Computed values

Within r2SCAN meta-GGA, Cu2 Ge1 Se4 Zn1 (Fmm2, orthorhombic) (remark: doubtful: so small a gap may close between the k-points) is found to have a calculated VBM–CBM gap of 0.09 eV. As measured, Cu2 Ge1 Se4 Zn1 (phase not stated) has a band gap of 1.6 eV (direct).
Hf1 In4 Rh6 Ti1 (Amm2, orthorhombic) (biaxial ε∥ = +2%, (001) plane) was studied in PET-MAD-S 1.6 (machine-learned potential) (remark: doubtful: it relaxed to a cell whose proportions differ from the given one's by over 8%), where its cell volume per atom equals 16.7 Å³ per atom.
Within DFT (PBEsol), cubic PbTiO3 (Pm-3m, cubic) (remark: doubtful) is found to have an electron band mass of 0.65 m0.
F1 Nb3 O7 (Cmmm, orthorhombic) was studied in r2SCAN meta-GGA, where its c-axis hole effective mass equals 1.4 m0, its hole mass along the a-axis equals 2.2 m0 and its m*h,b equals 5.6 m0.
KLaP2S6 (P21/c) was studied in r2SCAN meta-GGA, where its √⟨u²⟩ per Cartesian component for K at 0 K equals 0.069 Å, its √⟨u²⟩ per Cartesian component for La at 0 K equals 0.039 Å, its √⟨u²⟩ per Cartesian component for P at 0 K equals 0.048 Å and its √⟨u²⟩ per Cartesian component for S at 0 K equals 0.058 Å.
Within r2SCAN meta-GGA, F6 Fr1 Rb1 Te1 (P3, trigonal) is found to have an energy above the ground-state hull of 3 meV/atom, a volumetric mass density of 5.29 g cm⁻³ and a ΔEf with SOC of -2.620 eV/atom.
Within r2SCAN meta-GGA, Ba2CaMg (P4/mmm) is found to have a stiffness matrix element C11 of 22.1 GPa, a stiffness matrix element C12 of 8.4 GPa, a stiffness matrix element C13 of 12.3 GPa, a stiffness matrix element C33 of 13.9 GPa, a stiffness matrix element C44 of 14.1 GPa and a stiffness matrix element C66 of 12.2 GPa.
Within r2SCAN meta-GGA, MgAs4 (P41212) is found to have a static k value of 14.5.
Within DFT-LDA, C3 Hf1 N3 Zr5 (P3m1, trigonal) is found to have a calculated VBM–CBM gap of 0.00 eV.
Ag1 Al2 Cu1 O4 (P-6m2, hexagonal) (biaxial ε∥ = -3.6%, (0001) plane) was studied in r2SCAN meta-GGA, where its lowest ω_opt(Γ) (< 0 if imaginary) equals 63.24 cm^-1, its average high-frequency dielectric constant equals 5.512, its n∞ (orientational average) equals 2.348 and its Δn (ne − no) equals -0.229.
Cl8 Cs1 Rb2 Zr1 (P2/m, monoclinic) was studied in r²SCAN+rVV10, where its magnitude of the Rb quadrupole coupling constant equals 8.03 MHz, its highest Rb NQR frequency equals 4.15 MHz, its main component Vzz of the EFG tensor at Zr equals 2.05 ×10²¹ V/m², its asymmetry parameter of the electric field gradient at Zr equals 0.69, its magnitude of the Zr quadrupole coupling constant equals 8.74 MHz and its highest Zr NQR frequency equals 2.43 MHz.
Within r²SCAN+rVV10, Bi1 I3 (P-31m, trigonal) is found to have a 6s orbital population per Bi atom (occupied states) of 2.0, a centroid of the occupied Bi 6s PDOS (E_VBM = 0) of -10.00 eV, a 6p orbital population per Bi atom (occupied states) of 2.3, a 5p orbital population per I atom (occupied states) of 5.2 and a centroid of the occupied I 5p PDOS (E_VBM = 0) of -1.28 eV.
Within r²SCAN+rVV10, Bi2 N1 Sr4 (Cmmm, orthorhombic) is found to have a small-sphere absorption in water over the 400–700 nm range of 8.3 μm²/μm³ and a small-sphere absorption in water over the 700–1350 nm range of 9.4 μm²/μm³.
Within DFT (PBEsol), Y2InCu3O6 (C2/m) (at 4 GPa) is found to have a lowest ω_opt(Γ) (< 0 if imaginary) of -41.17 cm^-1, an average high-frequency dielectric constant of 5.278 and a n∞ (orientational average) of 2.297.
Within r²SCAN+rVV10, Ge1 Nb2 O7 (P-1, triclinic) is found to have a cell volume per atom of 10.3 Å³ per atom.
Within HSE06 hybrid DFT, cubic Rb2KCrF6 is found to have a size of the largest magnetic moment inside any chromium atomic sphere of 2.43 μ_B.
Ir-193 Moessbauer spectrometry of Cu1 Ir1 Zn2 (Cmmm, orthorhombic) was studied in r2SCAN meta-GGA, where its isomer shift (IS) at the Ir site relative to Ir metal equals -0.78 mm/s.
Ca1 Cd2 Mg1 Sc8 Zn4 (P2/m, monoclinic) was studied in r2SCAN meta-GGA, where its average nearest-neighbor distance at the 8-coordinate Ca site equals 3.156 Å.
Within r2SCAN meta-GGA, Co1 Cu1 Zn1 Zr2 (P21/m, monoclinic) is found to have a stiffness matrix element C46 of 7.8 GPa.
Within PBEsol+SOC, substitutional Mg on the Ag site (Mg(Ag)) (next to 9 Ag and 3 Ru) in Ag2 Co1 Ru1 (P-3m1, trigonal) (x_Mg = 25%) is found to have a DOS near EF (about ±0.4 eV) of 0.986 states/eV per atom, a M_tot per cell of 4.014 μ_B, a maximum atom-resolved spin moment of 1.786 μ_B and a largest orbital moment magnitude on any atom of 0.110 μ_B.
A Cu vacancy (V(Cu)) in Ca1 Cu2 O4 (I41/a, tetragonal) was studied in r²SCAN with HSE06 band edges (remark: further charges may be stable), where its emission FWHM at room temperature for electron capture in charge state +2 equals 0.27 eV.
Within EAM (force field), Ta6 W1 (C2/m, monoclinic) (biaxial ε∥ = +1.5%, (010) plane) is found to have an E_strained − E_unstrained of 6.292 meV/atom and an average in-plane stress (tensile positive) of 3.819 GPa.
Ni3 O5 V1 (Cm, monoclinic) was studied in r²SCAN+U, where its magnetization M equals 0.00 μB per atom.
O7 Si2 Sr1 Zr1 (C2, monoclinic) (biaxial ε∥ = +2%, (001) plane) was studied in HSEsol, where its calculated minimum direct band gap equals 6.195 eV.
Be2Hf7O16 (Fm-3m) was studied in r2SCAN meta-GGA, where its cell volume per atom equals 11.3 Å³ per atom.
Within HSE03, Nb1 Zn2 (I4/mmm, tetragonal) is found to have a calculated VBM–CBM gap of 0.00 eV.
Within DFT (PBEsol), hcp Ni (P63/mmc, hexagonal) is found to have a DOS near EF (about ±0.2 eV) of 2.007 states/eV per atom, an average vF of 1.949 10⁵ m/s, a spin polarization near EF of -83.11 %, an isotropic shear modulus μ (Hill approximation) of 88.83 GPa, a Young's modulus (Voigt–Reuss–Hill average) of 235.7 GPa and a maximum atom-resolved spin moment of 0.599 μ_B. In the lab, Ni (Fm-3m) shows a shear modulus of 77 GPa, a Young's modulus of 218 GPa (mean of published measurements) and an ordered moment of 0.62 μB (for Ni, neutron scattering).
CsCr3F9 (P6/mmm) was studied in r²SCAN+U, where its magnitude of the Cr quadrupole coupling constant equals 17.6 MHz and its highest Cr NQR frequency equals 8.83 MHz.
As1 Ba1 Cu1 (P63/mmc, hexagonal) was studied in r²SCAN+rVV10, where its stiffness matrix element C11 equals 121 GPa, its stiffness matrix element C12 equals 31.9 GPa, its stiffness matrix element C13 equals 35.7 GPa, its stiffness matrix element C33 equals 95.4 GPa and its stiffness matrix element C44 equals 37.2 GPa.
Ga2 In2 S3 Se1 (Cm, monoclinic) was studied in DFT-LDA (remark: doubtful: it includes the strain energy of another functional's geometry), where its formation energy equals -0.60 eV/atom.
Cu2MgGeSe4 (I-42m) was studied in HSE06 + spin-orbit coupling, where its a-axis electrical conductivity per relaxation time σ/τ of the undoped material at 600 K equals 5.4e-05 ×10¹⁸ per Ω m s, its a-axis electrical conductivity per relaxation time σ/τ of the undoped material at 900 K equals 0.0043 ×10¹⁸ per Ω m s, its undoped electrical conductivity over relaxation time along the c axis at 600 K equals 5.8e-05 ×10¹⁸ per Ω m s and its undoped electrical conductivity over relaxation time along the c axis at 900 K equals 0.0044 ×10¹⁸ per Ω m s.
SrFe3(PO4)3 (Imma) was studied in r²SCAN+U, where its AFM–PM transition temperature TN equals 28 K, its mean-field critical temperature equals 75 K, its paramagnetic Curie–Weiss temperature equals -119 K, its magnon bandwidth W equals 9.6 meV, its maximum spin-wave velocity equals 0.76 km s⁻¹ and its minimum magnon velocity v_min equals 0.49 km s⁻¹.